Simulation summary

Crystal, Space group, Case, experimental value, Functional, Result
α-elemental gadolinium, -, (0001) facet, "work function = 3.3 eV ((0001) face, 295 K, angle-resolved photoemission with synchrotron radiation)", DFT (r2SCAN), E_vac − E_F 3.6 eV
LiAl2SbTe2, I-4m2, -, -, hybrid DFT (HSE06), calculated minimum direct energy gap 1.96 eV; calculated SOC-corrected band gap 1.72 eV
CuIr₅Zn₆, Cmmm, -, -, DFT (r2SCAN), CIELAB lightness L* 78; CIELAB a* 2; CIELAB b* 1; C* (CIELAB color) 3
Co₂F₉Rb₃, C2, -, -, hybrid DFT (HSE06), calculated minimum direct energy gap 4.07 eV
AgGa₅S₄Se₄, P-42m, -, -, DFT (r2SCAN), energy above the convex hull 13 meV per atom; atomization energy per atom 3.48 eV/atom; theoretical density 4.54 g/cm3
MgCd4O5, I-4, -, -, r2SCAN+rVV10, theoretical density 6.09 g/cm3; E_hull (compound itself excluded from the hull) 135 meV per atom; atomization energy per atom 3.66 eV/atom
H₃La₃O₈V, P2₁/m, -, -, r2SCAN+U, depth of the opposite-spin VBM below the overall VBM 1.85 eV; absolute difference between majority- and minority-spin CBM energies 0.62 eV
BaO₂Rb₂, R-3m, -, -, r2SCAN+rVV10, theoretical density 4.52 g/cm3; E_hull (compound itself excluded from the hull) 54 meV per atom; atomization energy per atom 3.67 eV/atom
S₂Se₂SrY₂, P2, 2 + 2 superlattice, -, PET-MAD-S 1.6+D3(BJ) (machine-learned potential), heat of formation -2.4 eV/atom
zirconium(IV) molybdate, P-3m1, -, -, r2SCAN+rVV10 shifted to the HSE06 gap, optical absorption edge at 1 μm⁻¹ (direct transitions only) 4.72 eV; calculated absorption onset energy minus bandgap 0.10 eV; optical absorption edge at 10 μm⁻¹ (direct transitions only) 5.06 eV; α_direct at λ = 589 nm 0.00 per μm; ideal PCE at 0.5 μm absorber thickness (direct transitions only) 0.0 %
BaCu2S3, Immm, -, -, DFT (r2SCAN), Ba-site V_zz 11.9 ×10²¹ V/m²; Ba quadrupolar asymmetry parameter η_Q 0.45; modulus of the barium nuclear quadrupole coupling e²Qq/h 67.7 MHz; highest pure quadrupole resonance frequency of barium 35.0 MHz; Cu-site V_zz 6.34 ×10²¹ V/m²; Cu quadrupolar asymmetry parameter η_Q 0.29
HI₃O₉Sr, P2₁/c, -, -, LAK, average volume per atom 15 Å3/atom